DyZn5Al3 (I4/mmm) by DFT-r2SCAN -> plasma energy ħω_p 3.39 eV, rms Fermi velocity ⟨v_F²⟩^(1/2) 5.68 ×10⁵ m/s, ρλ 27.1 ×10⁻¹⁶ Ω m², lowest plasma frequency ωp 3.14 eV, largest principal value of ωp 3.84 eV, resistivity scaling figure of merit ρλ for the best axis 22.8 ×10⁻¹⁶ Ω m²
SbAs3Te6 (P21/m), (001) slab, top layer Te, then Te and As, from the bulk band edges by r²SCAN+rVV10 -> surface ionization potential 4.67 eV
BaPbAl4O8 (Imm2) by DFT-HSE06 -> high-frequency dielectric constant 3.18, min ω_opt(Γ) 64 cm^-1, highest optical phonon frequency for q → 0 including the nonanalytic term 940 cm^-1
Au6AgSn (P-6m2), neutral antisite Ag on the Au sublattice (site 2 of 2), 24-atom cell, chemical potentials of the pure elements by DFT-HSE06 (remark: doubtful: it includes the strain energy of another functional's geometry) -> formation energy E_f -0.09 eV
Pt7Ag (Fm-3m) by DFT-PBEsol -> compression modulus 266 GPa
Fe9Ir3B4 (Pm) by DFT-r2SCAN -> ρλ along the worst axis 21.8 ×10⁻¹⁶ Ω m², spin polarization P of the electric current 38 %
Sc5Ru6Al (Immm) by DFT-r2SCAN -> reflectance dip wavelength 580 nm, reflectivity at the bottom of the spectral dip 30 %
TaMoSi (P-62m) by DFT-r2SCAN -> interband contribution to ε2 at 0.5 eV 38, interband contribution to ε2 at 0.75 eV 30, interband contribution to ε2 at 1 eV 27, interband contribution to ε2 at 1.25 eV 21, interband contribution to ε2 at 1.5 eV 26, interband contribution to ε2 at 2 eV 30
NbMnGa (Imma) by DFT-r2SCAN -> Nb 4d PDOS per atom integrated over occupied states 4.3, occupied Nb 4d band center relative to the Fermi level -1.92 eV, Mn 3d PDOS per atom integrated over occupied states 5.6, occupied Mn 3d band center relative to the Fermi level -3.12 eV, Ga 4s PDOS per atom integrated over occupied states 1.1, occupied Ga 4s band center relative to the Fermi level -7.59 eV
SrAgP (I41md) by DFT-r2SCAN -> average volume per atom 23.7 Å³/atom; vs observed: SrAgP (P63/mmc): volume 23.09 Å³/atom (diffraction)
ordered MgTe0.5Se0.5 (Cm), missing Te atom, on the 2a site, fractional coordinates 0.67, 0, 0.53 by DD-RSH-CAM (remark: further charges may be stable) -> E(+2/0) - E_VBM 2.12 eV, E_CBM - E(+2/0) 1.63 eV, acceptor ionization energy (0/-1) 3.38 eV, E_CBM - E(0/-1) 0.37 eV
GdNb6Cl18 (R-3) by r²SCAN+rVV10 -> energy above the hull (EAH) 7 meV per atom, cohesive energy 4.53 eV/atom, ρ_calc 3.57 g/cm^3
LiPuBr6 (C2/m) by r²SCAN+rVV10 shifted to the HSE06 gap -> computed absorption edge offset above Eg 0.16 eV, direct absorption onset at α = 10 μm⁻¹ 1.66 eV, direct-transition absorption coefficient α(589 nm) 9.0 per μm, ideal solar cell efficiency for a 0.5 μm thick absorber with direct absorption only 28.4 %
MgO (Fm-3m), vacancy of Mg next to a vacancy of Mg by PBE0 -> pairing energy for (v_{Mg}-v_{Mg}) (q = -2) from v_{Mg} (q = -1) + v_{Mg} (q = -1) (energy released on pairing) 0.58 eV, pairing energy for (v_{Mg}-v_{Mg}) (q = -3) from v_{Mg} (q = -2) + v_{Mg} (q = -1) (energy released on pairing) -0.40 eV
CaVO3 (P-1), (110) surface, ending in O over O and Ca by r²SCAN+U -> local magnetic moment of the topmost V atoms 0.73 μ_B
MnP (Pnma) by DFT-PBEsol -> computed electronic band gap 0.00 eV; vs observed: band gap 0 eV (a metal, no gap)